Computed values

Within PBEsol+DMFT, monoclinic Ir2NiSe4 in C2/m (-2.4% uniaxial deformation along [001], cell otherwise fixed) is found to have an electronic specific heat coefficient C_el/T of 16.009 mJ/(mol K²).
Within r2SCAN, tetragonal NbGdNaKO5 in P4/nmm is found to have a vibrational entropy S_vib at T = 50 K of 19.8 J/(mol K), a vibrational entropy S_vib at T = 100 K of 63.9 J/(mol K), a vibrational entropy S_vib at T = 200 K of 147.6 J/(mol K), a vibrational entropy S_vib at T = 298 K of 214.2 J/(mol K), a vibrational entropy S_vib at T = 600 K of 352.8 J/(mol K) and a vibrational entropy S_vib at T = 1000 K of 463.5 J/(mol K).
Within r2SCAN+rVV10, amorphous Si41B29Ca16Y14 oxide (remark: a learned potential made the glass) is found to have a vibrational entropy at 300 K of 1.89 k_B per atom and a ZPVE of 99.4 meV per atom.
Within PBEsol+DMFT, rhombohedral NiB4 in R-3m (+2% (0001) biaxial strain) is found to have an electronic specific heat coefficient C_el/T of 2.055 mJ/(mol K²).
tetragonal Pt6TiY in P4/mmm was studied in r2SCAN, where its formation energy relative to the convex hull equals 0.0 meV per atom, its crystal binding energy relative to isolated atoms equals 6.36 eV per atom, its DOS(E_F) equals 0.42 per eV per atom, its band-structure Sommerfeld coefficient γ_band equals 7.84 mJ/(mol K²), its crystal density equals 16.85 g/cm3 and its E_form (SOC) equals -0.969 eV per atom.
half-Heusler BiNiY in F-43m was studied in r2SCAN, where its vibrational entropy S_vib at T = 50 K equals 12.9 J/(mol K), its vibrational entropy S_vib at T = 100 K equals 42.0 J/(mol K), its vibrational entropy S_vib at T = 200 K equals 85.5 J/(mol K), its vibrational entropy S_vib at T = 298 K equals 113.7 J/(mol K), its vibrational entropy S_vib at T = 600 K equals 165.0 J/(mol K) and its vibrational entropy S_vib at T = 1000 K equals 203.1 J/(mol K).
Within PBEsol+DMFT, rhombohedral Ni3IrSc2 in R-3m is found to have an electronic specific heat coefficient C_el/T of 18.084 mJ/(mol K²).
monoclinic GaLa3P in C2/m was studied in r2SCAN+rVV10, where its formation energy relative to the convex hull equals 87 meV per atom, its crystal binding energy relative to isolated atoms equals 4.80 eV per atom, its DOS(E_F) equals 0.72 per eV per atom, its band-structure Sommerfeld coefficient γ_band equals 8.45 mJ/(mol K²) and its crystal density equals 5.57 g/cm3.
Within r2SCAN, rhombohedral Cu3K3P2 in R-3m is found to have a vibrational entropy S_vib at T = 50 K of 45.6 J/(mol K), a vibrational entropy S_vib at T = 100 K of 120.8 J/(mol K), a vibrational entropy S_vib at T = 200 K of 230.4 J/(mol K), a vibrational entropy S_vib at T = 298 K of 303.2 J/(mol K), a vibrational entropy S_vib at T = 600 K of 438.4 J/(mol K) and a vibrational entropy S_vib at T = 1000 K of 539.2 J/(mol K).
Within r2SCAN+U, orthorhombic VO in Pmmn is found to have a V(300 K) of 10.14 Å^3/atom, a crystal density (300 K) of 5.48 g/cm3, a bulk modulus without zero-point or thermal effects of 178 GPa, a bulk modulus K at T = 0 K of 173 GPa, a bulk modulus K at T = 300 K of 170 GPa and a heat capacity at constant pressure (T = 300 K) of 39.8 J/(mol K). Experimentally, VO (Fm-3m) has a volume of 8.57 Å³/atom (diffraction), a density of 5.758 g/cm³ and a heat capacity of 45.4 J/(mol K) (298 K).
orthorhombic ZnY2S4 in Pnma was studied in r2SCAN, where its vibrational entropy S_vib at T = 50 K equals 21.7 J/(mol K), its vibrational entropy S_vib at T = 100 K equals 68.6 J/(mol K), its vibrational entropy S_vib at T = 200 K equals 154.0 J/(mol K), its vibrational entropy S_vib at T = 298 K equals 215.6 J/(mol K), its vibrational entropy S_vib at T = 600 K equals 331.8 J/(mol K) and its vibrational entropy S_vib at T = 1000 K equals 420.0 J/(mol K).
hexagonal AlTi4SiC2 in P-6m2 was studied in PBEsol+DMFT, where its electronic specific heat coefficient C_el/T equals 7.744 mJ/(mol K²).